DFT results

Q: What does r2SCAN meta-GGA give for Rh4PtIn5 in P4/mmm?
A: The absorption of a small sphere in water (400 to 700 nm) is 21 μm²/μm³ and the absorption of a small sphere in water (700 to 1350 nm) is 7.6 μm²/μm³.

Task: estimate the r2SCAN meta-GGA result for S on the C site (S_C) in La2Ru2CGe2 in C2/m (site fraction 1/4).
Answer: substitution energy -1.57 eV

Task: estimate the r2SCAN meta-GGA result for Hf2NiRu in P4/mmm.
Answer: states at Fermi level with spin-orbit coupling 0.62 per eV per atom and cohesive energy with spin-orbit coupling 6.28 eV/atom

Experimentally, Y2Ti2O7 (Fd-3m) has a bulk modulus of 204 GPa (high-pressure X-ray diffraction).
Task: estimate the r2SCAN meta-GGA result for Y2Ti2O7 in Cmc2_1.
Answer: calculated least direct gap slope with log volume -0.99 eV and hydrostatic bulk modulus 151 GPa

Q: What does r²SCAN+rVV10 give for Y8GaGe3Se4 in R-3m?
A: The permittivity at 633 nm (ε1) is 3.6 and the permittivity at 633 nm (ε2) is 8.9.

Q: What does r2SCAN meta-GGA give for La2MgAl in Fm-3m?
A: The interband ε2 (3 eV) is 11 and the interband ε2 (5 eV) is 3.8.

Q: What does r²SCAN with HSE06 band edges give for Ca on Ag's site in Ag2SO3 in P21/c (site 4e at 0.07 0.02 0.2, in the growth that favours it most) (remark: further charges may be stable)?
A: The formation energy with Fermi level at valence band top (charge +1) is 1.04 eV and the formation energy with Fermi level at valence band top (charge -1) is 6.30 eV.

Task: estimate the HSE06 hybrid DFT result for Ru_i diffusion in rhombohedral YOF in R-3m (q = +2) (remark: r2SCAN's barrier changed by +0.42 eV from the smaller supercell to the larger, so it may not be converged in the cell's size; In r2SCAN the search met a form with two or more host atoms on other elements' sites, 3.0 eV under the path's top; If the spin changes on the way, to 2 unpaired electrons, the barrier in r2SCAN could be as low as 4.18 eV; If the spin changes on the way, to 2 unpaired electrons, the barrier in HSE06 could be as low as 4.18 eV).
Answer: migration barrier (within the (0 0 1) plane) 4.76 eV